{"formula": "tetragonal Sn4AuCu3La2", "sg": "P-4m2", "xc": "r²SCAN", "absorption cross section per unit volume of a small sphere in water from 400 to 700 nm [μm²/μm³]": 16, "absorption cross section per unit volume of a small sphere in water from 700 to 1350 nm [μm²/μm³]": 6.5}
{"formula": "Gd1.25Lu0.75O3", "sg": "Ia-3", "case": "random substitutional alloy", "xc": "r²SCAN", "site-averaged size of the atomic-sphere spin moment on gadolinium [μB]": 6.84}
{"formula": "tetragonal GaPd5Zr", "sg": "P4/mmm", "case": "uniaxially strained by +2% along [001], zero transverse strain", "xc": "AM05", "calculated band gap Eg [eV]": 0.00}
{"formula": "gamma-InSe", "case": "vacancy on the In sublattice (V_In), 3a site (0, 0, 0), most favorable growth conditions for the defect", "xc": "r2SCAN+rVV10 with HSE06 band edges", "remark": "further charges may be stable", "E_form at the VBM (q = 0) [eV]": 2.21, "E_form at the VBM (q = -1) [eV]": 2.25, "E_form at the VBM (q = -2) [eV]": 3.81, "E_form at the VBM (q = -3) [eV]": 5.16}
{"formula": "delafossite AlCuO2", "sg": "R-3m", "xc": "r²SCAN", "average volume per atom [Å³ per atom]": 9.9, "measured": "volume = 10.04 Å³/atom (diffraction)"}
{"formula": "orthorhombic TaCuRb2Se4", "sg": "Fddd", "case": "vacancy on the Se sublattice (V_Se), in the growth limit that most favours this defect", "xc": "r2SCAN+rVV10 with HSE06 band edges", "remark": "further charges may be stable", "E_form at the VBM (q = +1) [eV]": 1.51, "E_form at the VBM (q = 0) [eV]": 2.47}
{"formula": "trigonal Ga6MgLa2", "sg": "P-3m1", "xc": "r²SCAN", "elastic tensor component C11 [GPa]": 115, "elastic tensor component C12 [GPa]": 36.1, "elastic tensor component C13 [GPa]": 43.5, "elastic tensor component C33 [GPa]": 139, "elastic tensor component C44 [GPa]": 54.3, "elastic tensor component C14 [GPa]": -5.6}
{"formula": "monoclinic C6H6LiNO4", "sg": "P21/c", "xc": "r2SCAN+rVV10", "mean onsite force constant of the lithium atoms [N/m]": 83, "mean onsite force constant of the carbon atoms [N/m]": 815, "mean onsite force constant of the oxygen atoms [N/m]": 425, "mean onsite force constant of the nitrogen atoms [N/m]": 812, "mean onsite force constant of the hydrogen atoms [N/m]": 239}
{"formula": "monoclinic V2MgO6", "sg": "C2/m", "case": "+0.8% biaxial strain parallel to (001)", "xc": "r²SCAN", "remark": "doubtful: this method may have relaxed the cell to another structure than the given one", "E(ε) − E(0) [meV per atom]": 0.210, "direction-averaged in-plane stress σip (positive for tension) [GPa]": 0.357}
{"formula": "CrTi6O12", "sg": "P-1", "xc": "HSE", "largest unsigned sphere-projected magnetic moment among chromium sites [μB]": 2.46, "largest unsigned sphere-projected magnetic moment among titanium sites [μB]": 0.70}
{"formula": "orthorhombic Li2CsCl3", "sg": "Pbcn", "xc": "r2SCAN+rVV10", "root mean square displacement (RMSD) of Cs along the crystallographic a axis at 298 K [Å]": 0.179, "rms displacement of Cs along the b axis at 298 K [Å]": 0.183, "√⟨u_c²⟩ of Cs at 298 K [Å]": 0.162, "root mean square displacement (RMSD) of Li along the crystallographic a axis at 298 K [Å]": 0.150, "rms displacement of Li along the b axis at 298 K [Å]": 0.168, "√⟨u_c²⟩ of Li at 298 K [Å]": 0.161}
{"formula": "MnPd4Pt", "sg": "C2/m", "xc": "PBEsol+DMFT", "max. long-lived d moment (PM state) [μB]": 4.080, "max. d-shell μ_inst [μB]": 4.159}
{"formula": "HgGa2Se2", "sg": "R-3m", "xc": "HSE06 + SOC", "undoped electrical conductivity over relaxation time along the a axis at 900 K [×10¹⁸ per Ω m s]": 0.00019, "σc/τ (undoped, 900 K) [×10¹⁸ per Ω m s]": 0.00041}
{"formula": "rhombohedral NdCeN2", "sg": "R-3m", "xc": "HSE", "remark": "4f moments left out", "largest unsigned sphere-projected magnetic moment among cerium sites [μB]": 0.81}
{"formula": "trigonal AlGa4ScP6", "sg": "P3m1", "xc": "r²SCAN", "density ρ [g/cm3]": 3.502, "average nearest-neighbor distance [Å]": 2.379, "lattice parameter along the a axis [Å]": 3.890, "lattice constant c [Å]": 19.42, "mean Sc-site bond distance (CN = 4) [Å]": 2.526}
{"formula": "monoclinic IrGaSrO5", "sg": "C2/c", "xc": "r²SCAN", "modulus of the gallium nuclear quadrupole coupling e²Qq/h [MHz]": 19.7, "highest zero-field quadrupole resonance frequency of the Ga nuclei [MHz]": 10.2}